First-principles data

HSE06 hybrid DFT run on ZrMnGe2(1 0 0) surface (P4/nmm), 11.2 Å thick finished: work function φ = 4.30 eV
DFT (PBEsol) run on Ca2BN2H (R-3m) (remark: doubtful) finished: directionally averaged hole effective mass (harmonic mean) = 6.146 m₀
r2SCAN meta-GGA run on Sc3AgN (P4/mbm) finished: Fermi-level density of states = 0.70 per eV per atom
RPA+ on r2SCAN's orbitals run on GaP, Cr migration by the interstitial mechanism, zinc-blende, charge +1, unpaired electrons: 5 finished: 3D migration barrier = 0.75 eV
DFT (PBEsol) run on NiCuIn4 (P4/mmm), using the NiAgIn4 cell parameters finished: room-temperature resistivity = 7.1 μΩ cm
DFT (PBEsol) run on In2Ga2AlAs5 (I-4m2) finished: cell volume per atom = 24.8 Å³/atom
r2SCAN meta-GGA run on La6Si7Br3 (Pmmn) finished: elastic shear modulus = 34.7 GPa, modulus of elasticity = 87.3 GPa, Poisson's ratio = 0.26, mass density = 5.02 g/cm³, modulus of hydrostatic compression = 60.0 GPa, Ranganathan–Ostoja-Starzewski anisotropy index = 0.15
r2SCAN meta-GGA run on Y2Mn5Co12 (R-3m) finished: electron occupation of the 4d subshell per yttrium atom = 2.3, centroid of the occupied Y 4d PDOS (E_F = 0) = -2.47 eV, electron occupation of the 3d subshell per manganese atom = 5.8, centroid of the occupied Mn 3d PDOS (E_F = 0) = -2.33 eV, electron occupation of the 3d subshell per cobalt atom = 7.8, centroid of the occupied Co 3d PDOS (E_F = 0) = -2.60 eV
r2SCAN+rVV10 run on C10H14CoN2O10P2 (P21/c) finished: principal EFG component V_zz at the N site = 4.65 ×10²¹ V/m², N-site field-gradient asymmetry parameter = 0.33, magnitude of e²qQ/h at the N site = 2.30 MHz, position of the highest-frequency peak in the nitrogen NQR spectrum = 1.92 MHz, principal EFG component V_zz at the Co site = 10.6 ×10²¹ V/m², Co-site field-gradient asymmetry parameter = 0.19
r2SCAN meta-GGA run on GeRuS (Pmn21), calculated at 300 K finished: κ_L = 20 W/mK, isotopically pure lattice thermal conductivity = 22 W/mK, lattice thermal conductivity κ_L for 100 nm grains = 11 W/mK, thermal diffusivity α (lattice only) = 8.6 mm²/s, isochoric heat capacity per unit volume = 2.29 MJ/(m³ K), heat-capacity-weighted phonon–phonon linewidth in per cent of frequency = 0.46
r2SCAN meta-GGA run on ThRu (Cmcm) finished: superconducting energy gap = 0.061 meV, London penetration depth λ_L = 56 nm, ξ = 1200 nm, γ (with electron-phonon mass enhancement) = 3.9 mJ/(K² mol of formula units), sum of the spin-up and spin-down DOS at the Fermi energy = 0.57 per eV per atom, plasma frequency ω_p = 4.3 eV
r2SCAN+rVV10 run on LaGdO2Br2 (P4mm) finished: energy separation to the next valence band of the same spin = 0.00 eV
r2SCAN meta-GGA run on MgNiIr(1 0 1) surface (Imma), Ni-terminated, with Mg beneath finished: work function φ = 3.42 eV
r2SCAN + SOC run on orthorhombic bismuth titanate (Aea2), holes (remark: The holes are so heavy that they may hop rather than move in bands, which the calculation assumes) finished: thermoelectric power at 300 K and a carrier density of 1e+18 cm⁻³ = 759 uV/K, thermoelectric power at 300 K and a carrier density of 1e+19 cm⁻³ = 561 uV/K, thermoelectric power at 300 K and a carrier density of 1e+20 cm⁻³ = 362 uV/K, thermoelectric power at 300 K and a carrier density of 1e+21 cm⁻³ = 162 uV/K
r2SCAN with HSE06 band edges run on Rb3AuGe4 (Pmmn), substitutional As impurity at the Ge site, 4f site at (0.55, 0.25, 0.56), at the chemical potential limit giving the lowest defect formation energy (remark: further charges may be stable) finished: formation energy with the Fermi level at midgap = 0.40 eV
r2SCAN+rVV10 run on Sc4CuBi2 (P-4m2) finished: compression modulus = 74 GPa
MS2 run on MnCN2 (manganese carbodiimide) (P63/mmc) (remark: not the ground state) finished: calculated energy band gap = 0.74 eV; vs experiment: MnCN2 (R-3m): band gap = 3.4 eV (powder, 295 K, N K-edge X-ray emission and absorption)
r2SCAN meta-GGA run on CoAl5 (Pmma) finished: product of resistivity and electron mean free path along the least favourable axis = 21.6 ×10⁻¹⁶ Ω m²
r2SCAN+U run on CaBiCr2O6 (Pmn21) finished: elastic stiffness constant C44 = 80.7 GPa, elastic stiffness constant C55 = 93.9 GPa, elastic stiffness constant C66 = 111 GPa
r2SCAN+rVV10 run on Sr2Ca5Zn2As2Se6 (P3m1) finished: E_f = -1.76 eV atom⁻¹
r2SCAN+rVV10 with HSE06 band edges run on zinc-blende magnesium telluride, substitutional Li impurity at the Mg site (remark: further charges may be stable) finished: full width at half maximum of the emission band at 300 K for electron capture at charge 0 = 0.42 eV
PET-OMat-S (machine-learned potential) run on Y4Pt3Pd (P4/mmm) finished: E_f = -1.14 eV atom⁻¹
r2SCAN meta-GGA run on TiPt2Zn2Ga (Pmc21) finished: real part of the relative permittivity at 633 nm = 5.1, imaginary part of the dielectric function at 633 nm = 20
r2SCAN meta-GGA run on BaIn2HfF8 (P2/m) finished: E_f = -3.28 eV atom⁻¹